Calculated properties

Crystal; Symmetry; Case; Theory; Remark; Result; lab value
CaHfIr2Al; I-4m2; 193Ir Mössbauer spectrum; r2SCAN; -; isomer shift (IS) at the Ir site relative to Ir metal 2.17 mm/s; -
orthorhombic Mg5Y2; No. 72; -; r2SCAN; -; "hyperbolic window width 0.00 eV; average interband dielectric loss factor ε″ over the 800–2500 nm band 40"; -
trigonal GdO2SY; No. 156; -; r2SCAN; -; ΘCW -15 K; -
NaCuTiS3; Pnma; Cu vacancy, in the growth that favours it most; r²SCAN with HSE06 band edges; further charges may be stable; "charge-state 0 formation energy (EF at the VB maximum) 0.21 eV; charge-state -1 formation energy (EF at the VB maximum) 0.55 eV"; -
A15 GeTa3; -; -; r2SCAN; -; "interband ε2 at 3 eV 17; interband ε2 at 5 eV 14"; -
hexagonal GeMoRu; No. 187; -; PBEsol; -; B0 256 GPa; -
monoclinic C11H11FO2; No. 4; -; r²SCAN+rVV10; -; "electron effective mass along a 5.4 m_0; conduction-band effective mass along b 5.6 m_0"; -
Na2PbPuCl8; P2/m; -; r²SCAN+rVV10 shifted to the HSE06 gap; -; "refractive index at 589 nm for light polarized along b 1.83; refractive index n for 589 nm light polarised at 26° to the c axis 1.86; refractive index at 589 nm for light polarized at 27° to a 1.98"; -
orthorhombic GaH3Rb; No. 44; -; r2SCAN; -; energy offset between the first and second valence bands 1.00 eV; -
MnS2; P42/nmc; double counting: fixed, bands: r2scan, kelvin: 600; r²SCAN+DMFT at 600 K with a fixed double counting, paramagnetic; -; "gap in the paramagnetic DMFT spectral function 0.0 eV; long-time μ_loc (DMFT) 1.65 Bohr magnetons; instantaneous local moment (DFT+DMFT) 2.53 Bohr magnetons"; MnS2 (Pa-3): band gap 2.0 eV (approximate value quoted from Zhou et al.)
rhombohedral Ca3O6RhSc; No. 167; -; r2SCAN; -; "largest phonon frequency in the Brillouin zone 681 cm-1; frequency of the highest longitudinal optical (LO) mode at the Γ point 681 cm-1; mean phonon frequency 330 cm-1; TD derived from the average phonon frequency 633 K; width of the largest phonon bandgap 6 cm-1; ZPE 61.4 meV/atom"; -
B19 IrW; -; -; r2SCAN; -; atomic volume 14.9 Å³/atom; volume 14.78 Å³/atom (diffraction)